At the r²SCAN+rVV10 level, Im-3m Nb(110) on P63mc BeO(11-20) (remark: this method failed a lab check: work of separation) shows a work of separation of 1.30 J/m^2.

At the HSE06 level, MgSiN2 (space group Pmc21) shows a computed VBM–CBM gap of 4.75 eV. When MgSiN2 (wurtzite-type superstructure, orthorhombic, Pna21) is measured, the band gap is 5.6 eV (powder, X-ray absorption and emission spectroscopy).

According to r2SCAN, CsHgF4 (space group C2/c) has an E(VB) − E(VB−1) in the spin channel of the valence-band maximum of 0.00 eV.

According to r2SCAN, monoclinic Al<sub>2</sub>Nb<sub>2</sub>C<sub>3</sub> (space group C2/m, monoclinic) has a density of states within about 0.2 eV of the Fermi energy of 0.324 states/eV per atom.

According to r2SCAN, tetragonal LaRu<sub>2</sub>Si<sub>2</sub> (space group I4/mmm, tetragonal) has a highest phonon frequency ω<sub>max</sub> of 396 cm^-1, a DOS-weighted average phonon frequency ω<sub>av</sub> of 229 cm^-1, a Debye characteristic temperature from the first moment of the phonon spectrum of 438 K, a largest phonon band gap of 85 cm^-1, a vibrational zero-point energy of 42.5 meV atom⁻¹ and a specific heat capacity at constant volume c<sub>V</sub> (T = 298 K) of 0.279 J/(g K). In the lab, it shows a Debye temperature of 320 K (polycrystal, calorimetric, low-temperature specific heat).

According to r²SCAN+rVV10, orthorhombic KGdZnSe<sub>3</sub> (space group Cmcm, orthorhombic) has an E<sub>hull</sub> of 19 meV atom⁻¹, a cohesive energy of the solid of 4.11 eV per atom and a theoretical density of 5.09 g/cm^3.

At the r²SCAN+rVV10 level, tetragonal CuIn<sub>2</sub>PSe<sub>2</sub> (space group I-4m2, tetragonal) shows a vibrational contribution to the free energy at 50 K of 29 meV atom⁻¹, a vibrational contribution to the free energy at 100 K of 23 meV atom⁻¹, a vibrational contribution to the free energy at 298 K of -34 meV atom⁻¹, a vibrational contribution to the free energy at 600 K of -180 meV atom⁻¹ and a vibrational contribution to the free energy at 1000 K of -433 meV atom⁻¹.

According to HSE06+BSE, cubic Cs<sub>2</sub>PdH<sub>6</sub> (space group Fm-3m, cubic) has a n<sub>BSE</sub>(589 nm) of 1.957.

At the GFN1-xTB (tight binding) level, B2NP (space group P-4m2) shows a lowest ω<sub>opt</sub>(Γ) (< 0 if imaginary) of 232.3 cm^-1.

According to r2SCAN, the (11-20) surface of RbMg(CO3)F (space group P-62m) (ending in 2 Rb over 2 O, from the bulk band edges) has a surface electron affinity (EA) of -1.13 eV.

At the r2SCAN level, orthorhombic V<sub>4</sub>Fe<sub>2</sub>Si<sub>5</sub> (space group Ibam, orthorhombic) (at 300 kelvin) shows a frequency at 50% cumulative lattice thermal conductivity of 88 cm^-1 and a frequency at 90% cumulative lattice thermal conductivity of 238 cm^-1.

According to r²SCAN+rVV10 shifted to the HSE06 gap, tetragonal U(P<sub>2</sub>S<sub>6</sub>)<sub>2</sub> (space group I4<sub>1</sub>/a, tetragonal) has a computed excess of the optical onset over the energy gap of 0.02 eV, a direct optical absorption onset E<sub>onset</sub> at 10 μm⁻¹ of 4.26 eV, a direct-transition absorption coefficient α(589 nm) of 0.00 per μm and a maximum theoretical PV efficiency for a 0.5-micrometer-thick absorber (direct absorption only) of 4.9 %.